DFT results

When AlNi6Ge (space group P4/mmm) is calculated with r2SCAN, the Ge 4p orbital occupancy per atom is 3.0 and the germanium 4p band centre (filled states only, Fermi level at zero) is -4.97 eV. We ran r2SCAN+rVV10 on the Au(111)/VSi2(11−21) (C40 type) interface and found that its interfacial work of separation is 2.60 J m-2, its work of adhesion (capped at twice the metal surface energy) is 2.45 J m-2, its θc is 0 degrees and its equilibrium interface separation deq is 2.03 angstrom. When P6/mmm LaCu2(0001) on Ama2 Sr2GeSe4(100) is calculated with r2SCAN+rVV10 (remark: this method failed a lab check: work of separation), the interfacial work of separation is 1.81 J m-2. We ran r2SCAN on AgCaO2 (space group P4/mmm) and found that its min. optical phonon freq. at Γ (imag. as negative) is 11.74 cm^-1. We ran r2SCAN on Li4GeSiO6 (space group C2) and found that its atomic volume is 7.9 Å3/atom. We ran r2SCAN on InY14La (space group Amm2) and found that its net magnetic moment μ is 0.06 μB per atom. When AuCaSrSb (space group F-43m) is calculated with r2SCAN+rVV10, the density of states effective mass for electrons is 1.6 m0, the effective DOS Nc (T = 300 K) is 4.9e+19 cm^-3, the energy of the next conduction band above the lowest one is 0.51 eV, the effective mass of a hole (m*h) is 0.15 m0, the hole DOS mass mdh is 0.74 m0 and the effective density of states in the valence band at room temperature is 1.6e+19 cm^-3. When a substitutional Cd impurity at the In site in InZrY2C (space group P4/mmm) (substituted fraction x = 1/6) is calculated with PBEsol, the N(E) within ~0.4 eV of EF is 0.476 states/eV per atom. We ran HSE06 on RhFeLaSi2 (space group I-4m2) and found that its computed VBM–CBM gap is 0.00 eV. When a rhombohedral CaSnF6(01-12)/4H SiC(10-10) stack is calculated with r2SCAN+rVV10, the interfacial work of separation is 2.19 J m-2, the smallest cross-interface atomic separation is 1.63 angstrom and the interface dipole is 0.66 eV. We ran r2SCAN+rVV10 on PaPdKTe3 (space group Cmcm) and found that its Bader volume averaged over K sites is 21.4 Å^3, its Bader volume averaged over Pd sites is 22.3 Å^3, its Bader volume averaged over Pa sites is 21.6 Å^3 and its Bader volume averaged over Te sites is 39.5 Å^3. When BiInAg4 (space group F-43m) is calculated with PBEsol, the formation energy is 0.01 eV atom⁻¹. We ran LDA on AgSe (space group C2/m) (remark: doubtful: it relaxed to a cell whose proportions differ from the given one's by over 8%) and found that its atomic volume is 19.4 Å3/atom. When the La2LiHO3 (101) surface (space group Immm) (terminated by half a plane of LiO over O) is calculated with r2SCAN, the mean E_surf is 0.93 J m-2 and the mean direction-averaged surface stress (tensile positive) is 0.0 N/m. We ran r2SCAN on InZr5Sb3 (space group P63/mcm) and found that its volume-normalised absorption cross-section of a small spherical particle in water over 400–700 nm is 16 μm²/μm³ and its volume-normalised absorption cross-section of a small spherical particle in water over 700–1350 nm is 4.8 μm²/μm³. We ran PET-OMat-S (machine-learned potential) on AlB2-type ZrB2 (space group P6/mmm) (-1% uniaxial strain along [1-100]) and found that its atomic volume is 10.2 Å3/atom. Experiment gives unstrained ZrB2 (P6/mmm) a volume of 10.18 Å³/atom (diffraction). We ran r2SCAN on the 119Sn Mössbauer spectrum of Y2Zr3Sn4 (space group P21/c) and found that its site-averaged isomer shift δIS (CaSnO3 or SnO2 reference) is 1.77 mm/s. We ran r2SCAN on SnCuSm3S7 (space group P63) and found that its atomic volume is 22.2 Å3/atom. When a Co2Si-type Ni2Ge(001)/trigonal PtSe2(0001) stack is calculated with r2SCAN+rVV10, the interfacial work of separation is 1.59 J m-2, the smallest cross-interface atomic separation is 2.25 angstrom and the work function difference (film minus the substrate) is -0.16 eV. We ran HSE06 on Ca2ZnGeO5 (space group Pnma) and found that its computed minimum direct band gap is 3.58 eV. When CuPH2Se4 (space group P1) is calculated with HSE06, the computed VBM–CBM gap is 2.18 eV. We ran r2SCAN on the (10-17) surface of ScPo (scandium polonide) (space group R-3m) and found that its E_surf is 0.59 J m-2. We ran HSE06 with spin–orbit coupling on ZrSr4N4 (space group P-1) and found that its undoped electrical conductivity over relaxation time at 900 K is 0.00014 ×10¹⁸ per Ω m s. When n-type carriers in Sc2GeO5 (space group C2/c) is calculated with HSE06 with spin–orbit coupling, the absolute Seebeck coefficient S(T = 600 K) at doping level N = 1e+18 cm⁻³ is -534 μV/K, the absolute Seebeck coefficient S(T = 600 K) at doping level N = 1e+19 cm⁻³ is -338 μV/K, the absolute Seebeck coefficient S(T = 600 K) at doping level N = 1e+20 cm⁻³ is -156 μV/K and the absolute Seebeck coefficient S(T = 600 K) at doping level N = 1e+21 cm⁻³ is -45 μV/K. We ran DSH on a substitutional Mg impurity at the Si site in SiO2 (silicon dioxide) (space group P6322) (substituted fraction x = 1/12) and found that its computed largest Eg near the Fermi energy is 5.188 eV, its net spin magnetization integrated over the cell is 2 μ_B and its max. atomic spin moment ms is 0.559 μ_B. Experiment gives undoped SiO2 (phase not stated) a band gap of 9.0 eV (indirect). We ran HSE06 on the CuPt2 (0001) surface (space group R-3m) (13.2-Å-thick slab) and found that its N(E) within ~0.2 eV of EF is 0.595 states/eV per atom. When NpAc2LaO8 (space group P2/m) is calculated with r2SCAN shifted to the HSE06 gap, the principal refractive index at 589 nm (axis inclined 34° to c) is 2.40, the real part of the refractive index for E ∥ b at 589 nm is 2.49 and the refractive index at 589 nm in a direction 39° from the a axis is 2.55. When ZnPdNbTi (space group P4mm) is calculated with r2SCAN, the net magnetic moment μ is 0.13 μB per atom. When Ga4Se3S (space group P63mc) (at 3 GPa) is calculated with AK13, the electron band mass is 0.55 m0. When Bi2Pd4AgY (space group P4/mmm) is calculated with r2SCAN, the computed VBM–CBM gap is 0.00 eV. When Sc4Sb3Te (space group Cmmm) is calculated with r2SCAN+rVV10, the elastic stiffness constant C11 is 127 GPa, the elastic stiffness constant C12 is 23.3 GPa, the elastic stiffness constant C13 is 65.8 GPa, the elastic stiffness constant C22 is 170 GPa, the elastic stiffness constant C23 is 23.7 GPa and the elastic stiffness constant C33 is 127 GPa. When n-type carriers in Bi2TeSe2 (space group R3m) is calculated with r2SCAN with spin–orbit coupling (remark: The undoped crystal's own electrons and holes change the coefficient by 10 μV/K or more up to 10¹⁸ per cm³ at 300 K, up to 10¹⁹ at 600 K and up to 10²⁰ at 900 K, and the second set's often at heavier doping and lower temperature too. Those values hang on the gap, and on giving electrons and holes the same relaxation time. r2SCAN usually makes a gap too narrow. HSE06 gives these bands a gap of 0.05 eV), the absolute Seebeck coefficient S(T = 600 K) at doping level N = 1e+19 cm⁻³ is -112 μV/K and the absolute Seebeck coefficient S(T = 600 K) at doping level N = 1e+20 cm⁻³ is -95 μV/K.